Calculated properties

1. Ti2K2F4BrCl3 in I4mm: PBEsol net moment 0.17 μB/atom
2. ZrH2P2O6 in P-3: r2SCAN+rVV10 shifted to the HSE06 gap refractive index at 589 nm (across c) 1.75, refractive index at 589 nm (along c) 1.68
3. ordered Sr0.5Ca1.5Ge in Pmc2_1: r2SCAN isochoric specific heat at 298 K 0.407 J/(g K)
4. Zr6FeAu2 in P-62m: r2SCAN electrons per atom (filled shells, Zr 4d) 3.1, band centre from the Fermi level (filled shells, Zr 4d) -1.63 eV, electrons per atom (filled shells, Fe 3d) 6.9, band centre from the Fermi level (filled shells, Fe 3d) -2.00 eV, electrons per atom (filled shells, Au 5d) 9.5, band centre from the Fermi level (filled shells, Au 5d) -5.33 eV
5. Bi3Ba/amorphous Al2O3 interface: r2SCAN with HSE06 band edges (remark: a learned potential made the glass; doubtful) hole barrier 4.82 eV
6. PdVHf2 in P4/mmm: r2SCAN net moment 0.00 μB/atom
7. CaMn2Bi2 in P21/m: optB88-vdW (remark: not the ground state) net moment 1.52 μB/atom
8. rutile GeO2 in P42/mnm, Ge 3d5/2 core level: HSE06 binding energy from the valence band top 28.89 eV
9. Ca3InP3 in Pnma, interstitial H: DD-RSH-CAM transition level above valence band (+1/-1) 1.26 eV, transition level below conduction band (+1/-1) 0.56 eV
10. BaNi2As4 in I4/mmm: r2SCAN field gradient Vzz (Ba) -5.85 ×10²¹ V/m², field gradient's asymmetry (Ba) 0.00, quadrupole coupling size (Ba) 33.4 MHz, highest NQR line (Ba) 16.7 MHz, field gradient Vzz (Ni) -0.56 ×10²¹ V/m², field gradient's asymmetry (Ni) 0.00
11. ordered Hf0.25Zr0.75S0.75Se1.25 in P3m1: HSE06+D3(BJ) lowest optical phonon at the zone centre (negative if imaginary) 21.09 cm⁻¹
12. CaY2Pd2 in P4/mbm: r2SCAN energy of formation -0.69 eV/atom
13. orthorhombic BaBr2: AM05 lattice constant a 8.252 Å, lattice constant b 4.990 Å, lattice constant c 9.918 Å; vs expt.: a = 8.276, b = 4.956, c = 9.919 Å (quoted from Brackett et al., on the paper's own axes)
14. InSbSe in Pm, Sb vacancy, position 1a, x/a = 0.2, y/b = 0, z/c = 0.39: DD-RSH-CAM transition level above valence band (+1/0) 0.16 eV, transition level below conduction band (+1/0) 1.44 eV, transition level above valence band (0/-1) 0.77 eV, transition level below conduction band (0/-1) 0.83 eV
15. SnAl2Ir2RhY3 in Amm2: r2SCAN mean Bader basin volume (Y) 14.7 Å³, mean Bader basin volume (Rh) 28.5 Å³, mean Bader basin volume (Ir) 30.9 Å³, mean Bader basin volume (Al) 10.4 Å³, mean Bader basin volume (Sn) 22.6 Å³
16. AlWCa2 in Pmma: r2SCAN volume 29.3 Å³/atom